First-principles data

Crystal, Space group, Case, Method, Remark, Result, experiment
Bi7HgGe8Te20, P3m1, no spin, r2SCAN+D4, -, ΔEf -0.13 eV/atom, -
NbCoPt2, "Pmmn, No. 59", -, r2SCAN, -, "relative change in magnetic moment per unit volumetric strain, (dM/M)/(dV/V) 0.83; hydrostatic bulk modulus 242 GPa", -
Bi2Hg3S2Cl8, "C2/m, No. 12", on the r2SCAN+rVV10 structure, r2SCANh, -, computed band-gap energy 4.03 eV, band gap = 3.26 eV (optical measurement)
C6H5Ag2BrO5S, "P21/c, No. 14", -, HSE06, -, computed monolayer band gap 3.81 eV, -
ordered Cs0.5Rb0.5NaSe, "P4mm, No. 99", -, OFR2, -, ΔEf -1.19 eV/atom, -
RbLiHfO3, "Cmcm, No. 63", -, HSE06, -, computed band-gap energy 5.75 eV, -
"silicon tantalum oxynitride glass (Ta/(Si+Ta) = 0.31, N/(N+O) = 0.06)", -, -, HSE06, a learned potential made the glass, computed energy gap including band tails 4.307 eV, -
"a-SiO2/largely crystalline HfO2 stack with a dipole layer of 50% La/50% Lu oxide, 10.9×10¹⁴ cations cm⁻²", -, -, r2SCAN, a learned potential made the glass; this method failed its lab check, ΔVth -0.626 V; thickness gain 4.019 Å; formation energy per cation from the crystalline oxide -0.157 eV, -
magnesium diboride (10−11) covered by gold (111), -, -, r2SCAN+rVV10, this method failed its lab check, reversible work per unit area to separate the interface into two free surfaces 2.19 J m-2; work of adhesion (capped at twice the metal surface energy) 2.19 J m-2; wetting angle 38 degrees, -
ordered Pd5SnTe1.5Se0.5, "Amm2, No. 38", -, rev-vdW-DF2, -, computed band-gap energy 0.00 eV, -
Ca5Ta4O15, P-3m1, -, r2SCAN, has imaginary modes, high-frequency dielectric constant ε∞ 4.30; refractive index 2.07; n_max − n_min 0.091; reflectivity below the band gap 0.122; electronic polarizability αe 38.2 Å³ per formula unit; largest ωLO among the polar modes 943 cm-1, -
ScRuGa2, "P21/m, No. 11", -, r2SCAN, -, Ru NQCC (absolute value) 50.9 MHz; frequency of the uppermost Ru NQR line 15.2 MHz; electric field gradient Vzz at Ga -6.54 ×10²¹ V/m²; Ga-site field-gradient asymmetry parameter 0.87; Ga NQCC (absolute value) 27.0 MHz; frequency of the uppermost Ga NQR line 15.1 MHz, -
CrCo5, "C2/m, No. 12", -, r2SCAN, -, Cr 3d PDOS per atom integrated over occupied states 5.0; occupied Cr 3d band center relative to the Fermi level -2.89 eV; Co 3d PDOS per atom integrated over occupied states 7.8; occupied Co 3d band center relative to the Fermi level -2.91 eV, -
GdLuV2O8, "I-4m2, No. 119", -, r2SCAN, -, E above hull 6 meV atom⁻¹; cohesive energy per atom 6.61 eV/atom; density 5.87 g/cm³, -
ordered Zn0.5Hg0.5Te, "P3m1, No. 156", -1.5% biaxial strain in the (11-20) plane, Stillinger-Weber (force field), -, frequency of the lowest Γ-point optical mode (negative values denote imaginary frequencies) 29.18 cm-1, -
Ge0.38Sb0.19S0.43 glass, -, -, r2SCAN+rVV10, a learned potential made the glass, "constant-volume specific heat (harmonic approximation, 100 K) 0.236 J/g·K; constant-volume specific heat (harmonic approximation, 150 K) 0.295 J/g·K; constant-volume specific heat (harmonic approximation, 200 K) 0.328 J/g·K; constant-volume specific heat (harmonic approximation, 250 K) 0.346 J/g·K; constant-volume specific heat (harmonic approximation, 300 K) 0.357 J/g·K; constant-volume specific heat (harmonic approximation, 400 K) 0.369 J/g·K", -